Q: What does r²SCAN+D4 give for GeSiH6Br2 [Pmc21]?
A: The density is 2.51 g/cc.

Task: estimate the HSEsol result for Ba2Ge5S12 [P1].
Answer: volume per atom 23.9 Å³/atom

Task: estimate the at 0 K, the Pockels tensor result for tetragonal lanthanum oxychloride.
Answer: max. clamped EO coefficient r_ij 0.00 pm/V, maximum clamped EO figure of merit n³r/ε_r (ε_r in the field direction) 0.00 pm/V and clamped (n³r)_max 0.0 pm/V

When Na2HgO2 (I4/mmm) is measured, a = 3.413, c = 13.3 Å (diffraction).
Task: estimate the r2SCAN result for Na2HgO2 [I4/mmm].
Answer: unit cell dimension a 3.381 Å, c 13.35 Å, density 6.060 g/cc and mean nearest-neighbour distance 2.119 Å

Task: estimate the r2SCAN result for CsAg2F7 [C2/c] (without spin polarization).
Answer: density 4.51 g/cc and cohesive energy 2.89 eV/atom

Task: estimate the r²SCAN+rVV10 result for CsPdCl3 [Ibam].
Answer: volume per atom 29.8 Å³/atom

Q: What does r2SCAN give for In2AlGaP3As [Pmm2] (at p = 3 GPa)?
A: The computed E_g is 1.64 eV.

Q: What does r²SCAN+D4 give for GaGe2Te [P-3m1]?
A: The electron density-of-states effective mass is 0.57 mₑ, the minimum CB to CB+1 separation ΔE_min around the CBM is 0.16 eV, the m*_e along the lightest axis is 0.17 mₑ, the maximum directional electron effective mass is 0.24 mₑ, the energy separation to the next conduction band at the CBM is 0.69 eV and the density of states effective mass of holes m_dh is 0.40 mₑ.

Task: estimate the PBEsol result for alpha-Sn [Fd-3m] (-3% biaxial strain in the (001) plane).
Answer: DOS near E_F (about ±0.2 eV) 0.071 states/eV per atom, strain energy per atom 12.25 meV per atom and mean biaxial stress (tension positive) -1.973 GPa

Task: estimate the PBEsol result for NiAgAl [I4mm] (with the lattice vectors of NiCuAl).
Answer: DOS near E_F (about ±0.2 eV) 0.372 states/eV per atom, avg. Fermi velocity v_F 7.865 10⁵ m/s, direction-averaged Drude plasma frequency 7.449 eV, basal-plane Drude plasma energy ħω_p 7.708 eV, ω_p ∥ c 6.902 eV and ⟨ρλ⟩ (orientational average) 7.357 10⁻¹⁶ Ω m²

Task: estimate the r2SCAN result for V4CuGe2As [I4/mcm].
Answer: maximum local moment m_max 1.48 μ_B, magnetization 0.00 T, magnitude of the spin polarization at the Fermi level 0.0 % and energetic preference for ferromagnetism over the lowest-lying alternative ordering -76.1 meV per magnetic atom

Q: What does r²SCAN+rVV10 give for KSmS2 [R-3m]?
A: The G-modulus is 30 GPa and the elastic modulus is 75 GPa.

Q: What does PBEsol give for LaCoGe [P4/nmm]?
A: The E_f is -0.64 eV/atom.

Task: estimate the r2SCAN result for Na2P3 [Fmmm].
Answer: net magnetization 0.00 Bohr magnetons per atom

Task: estimate the HSE (33% exact exchange) defect calculations result for 550 °C-annealed GaP with a GaAs content of 30% and magnesium doping of 10^18 cm⁻³ (growth conditions: 1000 °C, anion share 0.9, 10^−1 bar hydrogen).
Answer: acceptor depth 0.0337 eV

Q: What does PBEsol0 give for CdZnTe2 [P-4m2]?
A: The computed E_g is 2.31 eV.

Task: estimate the r2SCAN result for NbAsP [C2/m].
Answer: volume per atom 17.2 Å³/atom

Task: estimate the optB86b-vdW result for Ge2SiN4 [Cc] (sheared by +1.2% between the [100] and [010] axes).
Answer: computed E_g 2.37 eV

When unstrained BeTe (zinc blende, F-43m) is measured, the smallest direct gap is 4.1 eV (300 K, optical reflection).
Task: estimate the mBJ result for zinc-blende beryllium telluride (biaxially strained by +0.75% in the (001) plane).
Answer: computed smallest valence-to-conduction band gap at the same k-point 4.123 eV

Task: estimate the LDA result for BaSrCuO3 [Imm2].
Answer: DOS near E_F (about ±0.2 eV) 0.119 states/eV per atom

Task: estimate the PBE result for TiGeSb [P4/nmm].
Answer: density 7.01 g/cc, energy relative to the most stable decomposition products -12 meV per atom, cohesive energy 4.33 eV/atom and total density of states (TDOS) at E_F 0.45 per eV per atom

Task: estimate the HSE06 result for Cs3BiCl6 [P21/c].
Answer: computed E_g 5.06 eV

Q: What does PET-OMat-S (machine-learned potential) give for LaAu2B2 [I4/mmm]?
A: The E_f is -0.10 eV/atom.

Task: estimate the PET-MAD-S 1.6+D3(BJ) (machine-learned potential) result for a 2D form of ZrSSe [C2/m] (1-layer).
Answer: energy of cleavage 0.34 J/m2